DFT results

r2SCAN+rVV10 run on a-HfO0.878N0.748 (remark: a learned potential made the glass) finished: harmonic vibrational heat capacity per unit mass at 100 K = 0.108 J g⁻¹ K⁻¹, harmonic vibrational heat capacity per unit mass at 150 K = 0.156 J g⁻¹ K⁻¹, harmonic vibrational heat capacity per unit mass at 200 K = 0.194 J g⁻¹ K⁻¹, harmonic vibrational heat capacity per unit mass at 250 K = 0.223 J g⁻¹ K⁻¹, harmonic vibrational heat capacity per unit mass at room temperature = 0.244 J g⁻¹ K⁻¹, harmonic vibrational heat capacity per unit mass at 400 K = 0.272 J g⁻¹ K⁻¹
r2SCANh run on Cu8Cd7PdAl8S24 [#1] finished: total magnetic moment per atom = 0.0 μB/atom
PBEsol+U run on Gd3RbK2S6 [#12] finished: total magnetic moment per atom = 1.8 μB/atom
AMSET without the carriers' screening of phonons (r2SCAN's bands fitted to HSE06's, with spin-orbit coupling) run on RbAs [#19] finished: AMSET-calculated hole mobility μ_h at 600 K = 2 cm² V⁻¹ s⁻¹, maximum p-type power factor at 600 K from AMSET = 5.2 μW/(cm K²), AMSET thermopower at 600 K for 10¹⁹ cm⁻³ hole doping = 502 μV/K, maximum p-type thermoelectric figure of merit at 600 K (assumed κ_L) = 0.26, AMSET hole mobility along the second-best axis at 600 K = 1 cm² V⁻¹ s⁻¹, polar optical phonon scattering rate of holes in the pure crystal at 600 K = 546.0 per ps
r2SCAN+rVV10 run on Mg2GeO4(110)/NaCl(100) interface finished: shortest nearest-neighbor distance across the interface = 2.16 Å
r²SCAN run on AgSbS2 [#15] finished: compression modulus = 42 GPa
r2SCAN+rVV10 and r2SCAN run on Zn2TeSe [#160] finished: k²_max (thickness-shear mode) = 0.1 %, largest thin-film piezoelectric coefficient e_31,f = 0.06 C m⁻², highest piezoelectric harvester figure of merit = 0 GPa
HSE run on SnSbBS4(001) surface [#4], outermost layer SbS, subsurface BS, from the bulk band edges finished: valence band maximum below the vacuum level = 5.7 eV
r2SCAN+U+rVV10 run on Co3TeO8 [R-3m] finished: calculated full band gap of the gapped spin channel = 2.60 eV
r2SCAN+U run on Na10Mn2O9 [#2] finished: number of electrons in occupied 3d states per Mn atom = 4.9, occupied Mn 3d band centre relative to the VBM = -4.34 eV, number of electrons in occupied 2p states per O atom = 5.2, occupied O 2p band centre relative to the VBM = -2.89 eV
r2SCAN+rVV10 run on TaNbRu2Co2 [Imm2] finished: enthalpy of formation = -0.1 eV atom⁻¹
r2SCAN+rVV10 run on P63cm GdInO3(10-10) on Fddd BaAu2P4(011) finished: ideal work of separation = 1.22 J m⁻², shortest nearest-neighbor distance across the interface = 1.63 Å, interface dipole Δ = -1.36 eV
r²SCAN run on CoBe2 [Cmcm], (011) surface, no spin finished: E_vac − E_F = 4.7 eV
r2SCAN+U run on BaSr2Mn2Si4O14 [C2] finished: elastic modulus c11 = 182 GPa, elastic modulus c12 = 72.2 GPa, elastic modulus c13 = 62.2 GPa, elastic modulus c22 = 215 GPa, elastic modulus c23 = 61.8 GPa, elastic modulus c33 = 175 GPa
r²SCAN run on Ra3CoN3 [P63/m] finished: V_zz at the Ra nucleus = 23.0 ×10²¹ V/m², (V_xx − V_yy)/V_zz at the Ra site = 0.36, V_zz at the Co nucleus = 4.97 ×10²¹ V/m², (V_xx − V_yy)/V_zz at the Co site = 0.00, Co quadrupolar coupling constant C_Q (absolute value) = 50.5 MHz, highest-frequency Co NQR line = 10.8 MHz
r²SCAN run on HfNi9Sn2 [#123], 119Sn Mössbauer spectrum finished: Sn Mössbauer isomer shift with respect to CaSnO3 or SnO2 = 1.39 mm/s, Sn quadrupole splitting = -0.05 mm/s, V_zz at the Sn nucleus = 0.63 ×10²¹ V/m², (V_xx − V_yy)/V_zz at the Sn site = 0.00
HSE run on zinc-blende GaP [F-43m], Cd on Ga's site next to interstitial H finished: transition level (2-/0) above E_v = 1.95 eV, transition level (2-/0) below E_c = 0.29 eV
r²SCAN run on ZnS [P3m1], +2% biaxial strain in the (11-20) plane finished: lattice constant a = 3.854 Å, c = 31.76 Å, ρ = 4.031 g/cm^3, average nearest-neighbour interatomic distance = 2.346 Å, minimum first-shell coordination distance d_min of S = 2.346 Å, distance from S to its farthest first-shell neighbor = 2.367 Å; vs experiment: unstrained ZnS (phase not stated): density = 4.088 g/cm³ (single crystal, 300 K)
r2SCAN+rVV10 run on Hg5In2S8 [I-4m2], (001) surface (remark: may be polar) finished: specific surface energy = 1.1 J m⁻²
r2SCAN with hybrid band edges run on amorphous Ga0.6Ta0.4O1.16N0.5 on GaN (remark: a learned potential made the glass) finished: valence-edge offset (hole barrier) = 0.234 eV
r2SCAN+rVV10 run on C8H8F4I2N2 [#14] finished: number of electrons in occupied 5p states per I atom = 4.9, occupied I 5p band centre relative to the VBM = -0.81 eV, number of electrons in occupied 2p states per F atom = 5.2, occupied F 2p band centre relative to the VBM = -5.88 eV
r²SCAN run on Mg6Ag5 [Immm] finished: free-carrier plasma energy without interband screening = 6.59 eV, smallest principal Drude plasma energy ħω_p = 5.99 eV, ħω of the lowest plasmon = 8.37 eV, −ε′/ε″ (633 nm) = 1.3, solar energy absorption of an opaque layer = 17 %, fraction of daylight transmitted by a 10-nm-thick film = 29 %
HSE run on RbH2SeI [#51] finished: calculated energy gap = 4.6 eV
r²SCAN run on TeSeO4 [Ima2], -3% biaxial strain in the (100) plane finished: volume per atom = 15 Å^3/atom; vs experiment: unstrained TeSeO4 (P1): volume = 15.14 Å³/atom (diffraction)
r²SCAN run on MgNiP [#129] finished: interband ε_2 at 3 eV = 11, interband ε_2 at 5 eV = 7.4
r²SCAN run on K3SeO4F [#140], [100]–[001] shear strain: +1.5% finished: CBM effective mass = 0.67 m_0
r²SCAN run on SrAu2O4 [#88] finished: ρ = 9.22 g/cm^3, E_hull (compound itself excluded from the hull) = -220 meV per atom, energy of cohesion = 4.10 eV atom⁻¹
r²SCAN run on AlPaBr4Cl3F [P1] finished: ρ = 3.46 g/cm^3, E_hull (compound itself excluded from the hull) = 61 meV per atom, energy of cohesion = 3.97 eV atom⁻¹
r2SCAN+rVV10 run on 1T-VS2 [P-3m1] finished: ρ = 3.62 g/cm^3, E_hull (compound itself excluded from the hull) = 27 meV per atom, energy of cohesion = 4.73 eV atom⁻¹
GGA-PBEsol run on Ti6BSb2 [#189] finished: N(E) within ~0.2 eV of E_F = 0.479 states/eV per atom, Hill shear modulus = 81.94 GPa, modulus of elasticity (Hill average) = 204.8 GPa, elastic stiffness coefficient c11 = 250.4 GPa, elastic stiffness coefficient c12 = 91.49 GPa, elastic stiffness coefficient c13 = 86.38 GPa
r²SCAN run on V12IrGe3 [#47] finished: free-carrier plasma energy without interband screening = 2.34 eV, smallest principal Drude plasma energy ħω_p = 2.15 eV, ħω of the lowest plasmon = 20.60 eV, −ε′/ε″ (633 nm) = 0.14, solar energy absorption of an opaque layer = 35 %, fraction of daylight transmitted by a 10-nm-thick film = 14 %
r²SCAN run on Ba6Ga2O [#14] finished: elastic modulus c44 = 14.0 GPa, elastic modulus c55 = 10.3 GPa, elastic modulus c66 = 10.7 GPa, elastic modulus c15 = -0.6 GPa, elastic modulus c25 = -0.4 GPa, elastic modulus c35 = 2.3 GPa